DFT results

We ran r2SCAN+rVV10 on naquite (iron monosilicide) and found that its theoretical band gap is 0.32 eV. Measurements on it find a band gap of 0.06 eV (B20 cubic chiral, single crystal, electrical resistivity).
When fluorite-type SrCl2 (Fm-3m) (at 3 GPa) is calculated with GW (G₀W₀@LDA) (remark: doubtful: the step to a band edge, which was taken from another method's bands, may not hold here), the theoretical band gap is 7.90 eV. Measurements on SrCl2 (Fm-3m) at ambient pressure find a band gap of 7.5 eV (Cl K and L2).
When ZnCd$_{3}$S$_{2}$Se$_{2}$ (Pm) is calculated with GGA-PBEsol, the theoretical band gap is 0.62 eV.
We ran GGA-PBEsol on IrCoW (Imma) and found that its theoretical band gap is 0.00 eV.